First-principles data

According to r2SCAN+rVV10, RbNaAgSb (P21/m, #11) has a hole mass (at 5° from a) of 0.81 m_e, a hole mass (at 5° from the normal to the ab plane) of 1.1 m_e and a hole mass (along b) of 2.0 m_e.
At the r2SCAN+rVV10 level, Tl2NiAs4Se8 (P-1) shows a shear modulus of 9 GPa and a Young's modulus of 23 GPa.
According to r2SCAN meta-GGA, Ba2InO3Br (P4/nmm, #129) has a mean electron mass of 0.38 m_e.
According to r2SCAN meta-GGA, the (010) surface of Y3Ge7 (Cmmm, #65) (top layer Y, then Ge and, on the other side, top layer 2 Ge, then YGe) has a mean surface energy of 0.88 J/m² and a mean tensile surface stress averaged over directions of 1.5 N/m.
At the PBE0 level, half-Heusler TiIrAs (+1% biaxial strain parallel to (001), zero out-of-plane strain) shows a theoretical band gap of 2.04 eV.
At the rVV10 level, SbN9 (R-3, #148) (under 6 GPa pressure) shows a volume of 12.2 Å³/atom.
At the r2SCAN meta-GGA level, Li2YSbSe4 (P2/m, #10) shows an energy of formation of -1.33 eV/atom.
According to r2SCAN meta-GGA, Mg3PtIn3Ge2 (P-62m) has a states at Fermi level with spin-orbit coupling of 0.15 per eV per atom.
According to r2SCAN meta-GGA, SrY4Pd5 (P4/mmm, #123) has an absorption of a small sphere in water (400 to 700 nm) of 33 μm²/μm³ and an absorption of a small sphere in water (700 to 1350 nm) of 7.6 μm²/μm³.
According to r2SCAN meta-GGA, amorphous HfSiO4 with a PbSc overlayer (remark: a learned potential made the glass) has a work function of the parted electrode of 3.180 eV and a unrelaxed work of separation of 1.513 J/m².
At the r2SCAN meta-GGA level, Mn2Fe (I4/mmm, #139) (remark: metallic, and in good metals electrons carry most of the heat) shows a bulk over shear modulus of 2.40, a longitudinal sound speed of 4.65 km/s, a transverse sound speed of 2.41 km/s, a mean sound speed of 2.69 km/s, a Debye temperature of 341 K and a minimum lattice thermal conductivity of 0.95 W/(m K).
According to r2SCAN meta-GGA, Li substituting for Si in SiO2 (P6322) (1 in 12) has a substitution energy of 11.10 eV.
According to r2SCAN+rVV10, CsTlInCl3 (C2/m, #12) has a nearest neighbours (In–Cl) of 2.76 Å, a nearest neighbours (Tl–Cl) of 2.91 Å and a nearest neighbours (Cs–Cl) of 3.36 Å.
At the HSE06+SOC level, electrons in BaAg2SiTe3Se (P1) shows a highest power factor over relaxation time (300 K) of 3.0 ×10¹⁰ W/(m K² s), a highest power factor over relaxation time (600 K) of 10 ×10¹⁰ W/(m K² s) and a highest power factor over relaxation time (900 K) of 19 ×10¹⁰ W/(m K² s).
At the r2SCAN+rVV10 level, P-31m BaSb2O6(10-12) on P63/mmc CuScO2(11-20) shows a work of separation of 1.42 J/m², a shortest distance across of 1.97 Å and an interface dipole of 0.449 eV.
At the r2SCAN+rVV10 level, a film of ZrAl3(001) on ScPt3(100) shows a work of separation of 5.88 J/m², a shortest distance across of 2.52 Å and a contact potential of -1.01 eV.
At the strained cells' levels (r2SCAN, without spin-orbit coupling) level, NaMg3NbAs4 (P-43m) (temperature: 600, bands: hse06, carriers: holes, doping: 19) shows a holes' deformation potential of 1.7 eV.
According to r2SCAN meta-GGA, Bi2O3 (R-3c, #167) has a gap slope with pressure of -44.6 meV/GPa, a theoretical gap slope with log volume of 2.79 eV, a theoretical least direct gap slope with log volume of 1.77 eV and a hydrostatic bulk modulus of 62.7 GPa. Experimentally, Bi2O3 (alpha, monoclinic, P21/c) has a bulk modulus of 85.4 GPa (powder, 300 K, high-pressure synchrotron XRD).
According to r2SCAN meta-GGA, Sc2Ni15Cu2 (R-3m, #166) has a shear modulus of 80 GPa and a Young's modulus of 209 GPa.
At the r2SCAN+rVV10 level, the (010) surface of Li2ZnBr4 (Pnma) shows a surface energy of 0.27 J/m2.
At the r2SCAN with HSE06 band edges level, the Co vacancy in orthorhombic YCoO3 (remark: further charges may be stable) shows a transition level above valence band (-2/-3) of 0.86 eV and a transition level below conduction band (-2/-3) of 2.31 eV.
At the r2SCAN meta-GGA level, ScHfSnN (P-6m2, #187) shows a volume of 16.7 Å³/atom.
According to r2SCAN meta-GGA, HfZr3Sn2N2 (P3m1, #156) has a nearest neighbours (Hf–N) of 2.23 Å, a nearest neighbours (Zr–N) of 2.28 Å, a nearest neighbours (Hf–Sn) of 3.04 Å and a nearest neighbours (Zr–Sn) of 3.06 Å.
According to HSE06+SOC, mobile electrons in NbO2 (I41/a, #88) has a highest power factor over relaxation time (300 K) of 13 ×10¹⁰ W/(m K² s), a highest power factor over relaxation time (600 K) of 38 ×10¹⁰ W/(m K² s) and a highest power factor over relaxation time (900 K) of 64 ×10¹⁰ W/(m K² s).